r2SCAN meta-GGA predicts that Sr2SnS3F2 (space group #62) has an atomic volume of 21 Å^3/atom. When it is measured, the volume is 20.79 Å³/atom (diffraction). r²SCANh predicts that DyAgSe2 (space group #109) has a density of 7.23 g/cm³ and an energy above the lowest-energy combination of other phases of 33 meV/atom. In experiments on DyAgSe2 (I41md), the density is 7.29 g/cm³ (tetragonal, AgYbS2 type, X-ray). r²SCAN+rVV10 gives Cs2Pb3S4 (space group #15) a principal EFG component V_zz at the Cs site of -5.73 ×10²¹ V/m², an electric field gradient asymmetry η at the cesium nucleus of 0.52, an absolute value of eQV_zz/h at the cesium nucleus of 0.475 MHz and a highest NQR transition frequency for Cs of 0.099 MHz. r2SCAN meta-GGA gives CaMnSe2 (space group #166) (at 600 K) a lattice thermal conductivity along the a axis within a single 100 nm grain of 1.1 W/m-K, a κ_L along b in a single 100 nm grain of 1.1 W/m-K and a grain-interior phonon thermal conductivity parallel to c at 100 nm grain size of 1.3 W/m-K. r2SCAN meta-GGA predicts that Y5Cu2Bi (space group I4/mcm) has a wavelength of the reflectance dip of 440 nm and a reflectance R(λ_dip) of 34 %. r2SCAN meta-GGA gives Pd8Te (space group #139) an atomic volume of 16 Å^3/atom. r2SCAN meta-GGA predicts that ZrAuGa (space group P-6m2) has a Ga 4p electron count per atom (filled states) of 2.6 and a centre of gravity of the occupied Ga 4p states with respect to the Fermi energy of -3.20 eV. r²SCAN with HSE06 band edges predicts that Ti2AlC on ZnTe(001) (remark: this method failed a lab check: a barrier's change between two contacts on one III–V crystal; this method failed a lab check: a barrier's change between two nitrides or other such compounds on Si or Ge) has a Schottky barrier to the conduction band of 0.88 eV and a Schottky barrier to the valence band of 1.08 eV.